First-principles data

Calculations on orthorhombic YBH (Cmcm) with r2SCAN+rVV10 yield a width of the hyperbolic range of photon energy of 0.46 eV, a chroma C* of 9, a lightness L* of 59, a redness a* of 7, a yellowness b* of -5 and a least plasma energy over polarisations of 3.27 eV.
With PBEsol, we obtain for Sc2GaAlN4 (R3m) a formation energy of -1.38 eV/atom.
With VASP (PBEsol), we obtain for WSe2 containing 10^19.8 Zr atoms/cm³, grown at 1100 °C and anion richness 0.76 (0 = anion-poor, 1 = anion-rich) an acceptor level of 0.169 eV, a log10 of the solubility per cm³ of 18.56 and a supersaturation of 0.453 eV.
Calculations on monoclinic Nb2Br7F3 (C2) with vdW-DF-cx yield a density of 3.81 g/cm³.
In the lab, unstrained CaO (Fm-3m) shows a volume of 13.92 Å³/atom (300 K, diffraction). With PBEsol, we obtain for lime (CaO) ([001] axis strained uniaxially by +3%) a volume of 13.8 Å³/atom.
Calculations on rhombohedral La2GeI2 (R-3m) (temperature: 300, bands: hse06, carriers: holes, doping: 19) with derived from our DFT code (HSE06) and from r2SCAN's bands fitted to HSE06's (with spin-orbit coupling) yield a calculated band gap with spin-orbit coupling of 0.61 eV.
Calculations on cubic CsK2Sb with r2SCAN yield a density of 3.43 g/cm³, an energy above competing phases of -25 meV/atom and a cohesive energy of 1.80 eV/atom.
Measurements on C (diamond, Fd-3m) at ambient pressure find a band gap of 5.33 eV (298 K). With PBE0@PBE, we obtain for C (Fd-3m) (at 4 GPa) a calculated band gap of 5.95 eV.
Calculations on monoclinic Na2FeH5 (Cm) with HSE06 yield a calculated least direct gap of 2.63 eV.
Experimentally, YPt3 (Pm-3m) has a formation enthalpy of -347.6 kJ/mol (direct synthesis calorimetry). With PBE, we obtain for L12 YPt3 a formation energy of -0.99 eV/atom.
As measured, BPO4 (P3121) has a density of 3.069 g/cm³ (quartz type, X-ray density). Calculations on quartz-type BPO4 (P3_121) with r2SCAN yield a density of 3.06 g/cm³, an energy above competing phases of 27 meV/atom and a cohesive energy of 5.94 eV/atom.
Calculations on ZnICl (Pna21) with r2SCAN yield a volume of 33.7 Å³/atom.
Calculations on hexagonal LiSnN (P6_3mc) with r2SCAN, of the electrons alone, at long wavelengths yield a birefringence of 0.668 and a refractive index of 2.920.
Experiment gives CsAuTe (Pmma) a volume of 39.55 Å³/atom (diffraction). Calculations on orthorhombic CsAuTe (Cmcm) with r2SCAN yield a volume of 43.3 Å³/atom.
With LAK, we obtain for trigonal GaInBP3 (P3m1) a calculated band gap of 0.69 eV.
Calculations on rhombohedral Li6BAs3 (R-3c) with r2SCAN+D4 yield a distance from the holes' edge to the other spin's of 0.00 eV.
With HSE06@PBE, we obtain for Ga2InN3 (P-3m1) (+2% uniaxial strain along [11-20]) a calculated smallest direct gap of 1.974 eV.
With PBE0, we obtain for monoclinic CsAc(CO3)2 (C2/c) a band gap by PBE0 of 7.19 eV.
With r2SCAN+rVV10, averaged at 300 K, we obtain for monoclinic TcAlSi (C2/m) a mean hole mass of 0.53 mₑ.
Calculations on Ni6Fe3Ge3O16 (C2) with r2SCAN yield a density of 5.85 g/cm³, an energy above competing phases of 15 meV/atom and a cohesive energy of 5.06 eV/atom.
With r2SCAN+rVV10, we obtain for Hf2Te (C2/m) a density of 11.32 g/cm³, an energy above competing phases of 11 meV/atom, a cohesive energy of 5.87 eV/atom and a states at Fermi level of 0.61 per eV per atom.
With r2SCAN+rVV10, we obtain for RbZn2Sb2 (I4/mmm) a shear modulus of 16 GPa and a Young's modulus of 40 GPa.
Calculations on Ti2Mn2CuAl (C2/m) with r2SCAN yield a magnetic moment of 0.62 μB/atom.
With PET-MAD-S 1.6 (machine-learned potential), we obtain for LiAlGeO4 (I-4) an elastic constant C44 of 57.30 GPa, a Poisson's ratio (Hill average) of 0.257, a longitudinal speed of sound in a polycrystal of 5.817 km/s, a transverse speed of sound in a polycrystal of 3.327 km/s and an elastic Debye temperature of 479.2 K.